First-principles data

Formula  Symmetry  Case  experimental value  Functional  Remark  Result
CdPdF$_6$  R$\bar{3}$, No. 148  palladium antisite on the cadmium site (Pd$_{Cd}$)  -  r2SCAN with HSE06 band edges  further charges may be stable  number of unpaired spins in charge state +2 0.00; number of unpaired spins in charge state +1 1; number of unpaired spins in charge state 0 2
orthorhombic NiSi(001)/hexagonal CaIn$_2$P$_2$(0001) stack  -  -  -  r2SCAN+rVV10  -  d$_{min}$ (film–substrate) 2.54 angstrom; interfacial dipole energy -0.29 eV
ordered Mg$_{0.25}$Cd$_{0.75}$O  Pmmm, No. 47  -  -  r2SCAN  -  11 component of the elastic stiffness tensor in Voigt notation 235 GPa; 12 component of the elastic stiffness tensor in Voigt notation 107 GPa; 13 component of the elastic stiffness tensor in Voigt notation 103 GPa; 22 component of the elastic stiffness tensor in Voigt notation 229 GPa; 23 component of the elastic stiffness tensor in Voigt notation 117 GPa; 33 component of the elastic stiffness tensor in Voigt notation 242 GPa
β-gallium oxide  C2/m, No. 12  tin-aluminum pair (Sn$_{Ga}$–Al$_{Ga}$)  -  HSE06  -  total magnetisation (charge state +1) 0 Bohr magnetons
(111) AgZn$_3$ surface  Pm$\bar{3}$m, No. 221  -  -  r2SCAN  -  workfunction 4.58 eV
YNi$_2$TaO$_6$  R3, No. 146  -  -  r2SCAN  -  formation enthalpy -2.53 eV atom⁻¹
Sc2NbRu3  Cmmm  -  -  r2SCAN  -  11 component of the elastic stiffness tensor in Voigt notation 310 GPa; 12 component of the elastic stiffness tensor in Voigt notation 153 GPa; 13 component of the elastic stiffness tensor in Voigt notation 96.9 GPa; 22 component of the elastic stiffness tensor in Voigt notation 309 GPa; 23 component of the elastic stiffness tensor in Voigt notation 99.5 GPa; 33 component of the elastic stiffness tensor in Voigt notation 335 GPa
CaTi4S8  R-3m  -  -  r2SCAN  -  n(Ti 3d) per atom summed over filled states 2.6; centroid of the occupied Ti 3d PDOS (E$_F$ = 0) -3.48 eV; n(S 3p) per atom summed over filled states 4.7; centroid of the occupied S 3p PDOS (E$_F$ = 0) -3.68 eV
SnIrTe$_4$  C2/m, No. 12  193Ir Mössbauer parameters  -  r2SCAN+rVV10  -  δ$_{IS}$ (Ir, rel. to Ir metal) -0.80 mm/s
Sr2YGaS5  Cmc21  -  -  r2SCAN  -  dimensionless Fröhlich coupling strength for electrons 1.57; E$_b$ (electron polaron) 51 meV; electron polaron mass 0.48 m_e; Fröhlich electron-phonon coupling parameter for holes 2.52; hole polaron binding energy 84 meV; m* (hole polaron) 2.0 m_e
Ni$_3$Sb$_2$Te$_2$  Cm, No. 8  -  -  r2SCAN  metallic, and in good metals electrons carry most of the heat  Wiedemann–Franz estimate of κ$_e$ at room temperature 34 W/(m K); bulk modulus divided by modulus of rigidity 1.94; longitudinal sound velocity v$_L$ 4.16 km s⁻¹; v$_t$ 2.30 km s⁻¹; mean sound velocity v$_m$ 2.57 km s⁻¹; Debye temperature θ$_D$ 282 K; minimum lattice thermal conductivity κ$_{min}$ 0.67 W/(m K)
Bi$_2$PN  P1, No. 1  -  -  r2SCAN+rVV10  -  formation enthalpy -0.11 eV atom⁻¹
Y$_2$ScIn$_2$  P4/mbm, No. 127  -  -  r2SCAN  -  n(In 5p) per atom summed over filled states 2.6; centroid of the occupied In 5p PDOS (E$_F$ = 0) -1.52 eV
Na2InPS4  I-42m  -  -  r2SCAN  -  mean atomic volume 24.7 Å3/atom
WFe4Zn  F-43m  -  -  r2SCAN  -  reflectivity (450 nm) 58 %; reflectivity (550 nm) 57 %; reflectivity (633 nm) 53 %; reflectivity (650 nm) 53 %
Al5O6(BO3)  Cmc21  (110) surface, ending in B over O  -  r2SCAN  -  theoretical electronic band gap of the surface 3.86 eV
La$_2$RhPtSi$_4$  Amm2, No. 38  -  -  r2SCAN  -  bulk modulus (K) 115 GPa
cubic CoSi$_2$(111)/hexagonal Pd$_2$Si(0001) stack  -  -  -  r2SCAN+rVV10  -  ideal work of separation (W$_{sep}$) 2.93 J/m^2; d$_{min}$ (film–substrate) 2.41 angstrom; ΔΦ (CoSi$_2$ relative to Pd$_2$Si) 0.70 eV
2H-silicon carbide  P6$_3$mc, No. 186  silicon-site cobalt (Co$_{Si}$), growth conditions most conducive to defect formation  -  r2SCAN with HSE06 band edges  -  formation energy (E$_F$ = E$_g$/2) 3.94 eV
Ta$_3$MoC$_2$  P3m1, No. 156  carbon-site boron (B$_{C}$) (next to 3 Mo and 3 Ta), 1 out of 8  -  LDA  -  electronic DOS in a window of about ±0.4 eV centered on the Fermi energy 0.343 states/eV per atom
PbSiGe$_2$  C2/m, No. 12  lattice fixed to that of SnSiGe$_2$  -  LDA  -  lowest zone-centre optic mode frequency (negative when imaginary) 33.50 1/cm
Ca$_6$PdAg$_2$  Immm, No. 71  -  -  r2SCAN  -  Fermi-level density of states 0.62 per eV per atom
Ca$_3$Mg$_2$Cu$_2$Sb$_4$  P$\bar{3}$m1, No. 164  calculated at 300 K  -  r2SCAN+rVV10  -  lattice thermal conductivity κ$_L$ in the a direction 3.8 W/(m K); κ$_{ph}$ ∥ b 3.8 W/(m K); c-axis phonon thermal conductivity k$_{ph}$ 1.6 W/(m K)
NbGe2  Fddd  -  -  PBEsol  -  mean atomic volume 16.0 Å3/atom
B19 TiPd  Pmma  -0.5% uniaxial strain along [001]  -  r2SCAN+SOC  -  electronic DOS in a window of about ±0.2 eV centered on the Fermi energy 1.062 states/eV per atom; mean magnitude of the group velocity on the Fermi surface 3.177 10⁵ m/s
glassy Hf$_{0.8}$Al$_{0.2}$O$_{0.797}$N$_{0.735}$  -  -  -  r2SCAN+rVV10  a learned potential made the glass  minimum thermal conductivity at room temperature (Cahill-Pohl model) 0.94 W/(m K); Cahill-Pohl minimum thermal conductivity at high temperature 1.1 W/(m K); longitudinal acoustic velocity 4.98 km s⁻¹; S-wave velocity 2.60 km s⁻¹
Na$_2$Zn$_3$(SeO$_3$)$_4$  C2/c, No. 15  -  volume = 14.16 Å³/atom (293 K, diffraction)  vdW-DF-cx  -  mean atomic volume 14.2 Å3/atom
CsCoRu$_2$O$_8$  R$\bar{3}$, No. 148  -  -  r2SCAN+U  -  spin polarization P at the Fermi energy -100 %
BaAsS$_3$  P2$_1$/c, No. 14  -  -  r2SCAN+rVV10  -  shear modulus 12.8 GPa; Young's modulus 33.4 GPa; ν 0.30; density 3.77 g/cm³; bulk modulus (K) 27.9 GPa; universal anisotropy factor A$_U$ 1.1
CaAu$_2$GaAl  P4/nmm, No. 129  -  -  r2SCAN  -  average Ca Bader charge 1.45 e; average Au Bader charge -1.75 e; average Ga Bader charge 0.32 e; average Al Bader charge 1.72 e
Mg$_3$In$_2$  R$\bar{3}$m, No. 166  -  -  r2SCAN  -  shear modulus 19.3 GPa; Young's modulus 50.6 GPa; ν 0.31; density 4.32 g/cm³; bulk modulus (K) 44.8 GPa; universal anisotropy factor A$_U$ 0.25
Co$_5$ZnAl$_4$  P4/mmm, No. 123  -  -  r2SCAN  -  net spin moment 0.00 μ_B/atom